Calculated properties

[r2SCAN+rVV10] CsI in Fm-3m: volume = 56.5 Å³ per atom; vs observed: CsI (Pm-3m): volume 47.62 Å³/atom (diffraction)
[r2SCAN] monoclinic IrSbP in P2_1/c, monoclinic: volume = 18.6 Å³ per atom
[r2SCAN] Nb3Se4 in P63/m: volume = 22.0 Å³ per atom; vs observed: volume 21.48 Å³/atom (diffraction)
[LAK] cubic potassium tantalum oxide: volume = 12.9 Å³ per atom; vs observed: volume 12.69 Å³/atom (298 K, diffraction)
[r2SCAN] orthorhombic ordered PtCd0.5Zn1.5 in Cmmm, orthorhombic: volume = 18.3 Å³ per atom
[PET-OMat-S+D3(BJ) (machine-learned potential)] Mo3S4SeTe in Cm: volume = 19.0 Å³ per atom
[PBEsol] zinc-blende ZnS: volume = 19.2 Å³ per atom; vs observed: volume 20.51 Å³/atom (diffraction)
[LDA] rhombohedral NbRuCN in R3m, rhombohedral: volume = 10.3 Å³ per atom
[r2SCAN] BiP3O9 in P21/c: volume = 13.2 Å³ per atom; vs observed: volume 13.07 Å³/atom (diffraction)
[r2SCAN+rVV10] orthorhombic Cs2Te5 in Cmcm, orthorhombic: volume = 41.7 Å³ per atom
[r2SCAN+rVV10] tetragonal LaNaSb2 in P4/nmm, tetragonal: volume = 29.2 Å³ per atom
[r2SCAN] tetragonal Al2Pt2Ba in P4/nmm, tetragonal: volume = 21.0 Å³ per atom
[r2SCAN] Hg2GeSiO6 in Pmn21: volume = 14.5 Å³ per atom
[PBEsol] niobium metal: volume = 17.5 Å³ per atom; vs observed: volume 17.98 Å³/atom (diffraction)
[PBE] tetragonal PbFBr in P4/nmm, tetragonal (remark: doubtful: it relaxed to a cell whose proportions differ from the given one's by over 8%): volume = 24.5 Å³ per atom; vs observed: volume 22.10 Å³/atom (diffraction)
[r2SCAN] UWB4 in Cmmm: volume = 10.6 Å³ per atom